compound & symmetry & system & functional & remark & volume [Å³/atom] & observed \\
\hline
LaTaN$_{3}$ (lanthanum tantalum nitride) & C2/m & - & r2SCAN & - & 14.8 & - \\
NaGaAs & C2/m & -3% biaxial strain in the (001) plane & PBEsol & - & 22.3 & - \\
CuMn$_{4}$PaS$_{8}$ (copper manganese protactinium sulfide) & R3m & - & r2SCAN & - & 19.9 & - \\
C22H16N2O14 & P-1 & - & r2SCAN+rVV10 & - & 9.4 & - \\
Lu-Sn compound Lu$_{5}$Sn$_{3}$ & P6$_{3}$/mcm & - & r2SCANh & - & 26.2 & - \\
zircon-type HfSiO$_{4}$ & - & - & PBE0 & - & 10.8 & volume 10.73 Å³/atom (diffraction) \\
Mn & Pm$\bar{3}$n & - & r2SCAN & - & 10.5 & Mn (I-43m): volume 12.20 Å³/atom (diffraction) \\
CsNaZn$_{2}$As$_{2}$ (cesium sodium zinc arsenide) & P4mm & - & PBEsol & - & 25.5 & - \\
FePtBe2 & I4/mmm & - & r2SCAN & - & 10.7 & - \\
Cu$_{5}$AgP (copper silver phosphide) & P4/mmm & - & MS2 & - & 12.8 & - \\
Ca-Mn-Bi compound CaMn$_{2}$Bi$_{2}$ & P$\bar{3}$m1 & - & PET-OMat-S (machine-learned potential) & not the ground state & 28.1 & - \\
B2NP & P3m1 & - & WC & - & 8.8 & - \\
BaSc$_{2}$ZnSe$_{5}$ (barium scandium zinc selenide) & I4/mcm & - & HSE06 & - & 23.3 & - \\
InYAgNaI$_{6}$ & R3 & +2% biaxial strain in the (0001) plane & PET-MAD-S 1.6 (machine-learned potential) & - & 40.1 & - \\
SnSTe & P21/c & - & PET-OMat-S+D3(BJ) (machine-learned potential) & - & 31.2 & - \\
EuKGeS$_{4}$ & P2$_{1}$ & - & r2SCANh & - & 26.4 & volume 25.33 Å³/atom (167 K, diffraction) \\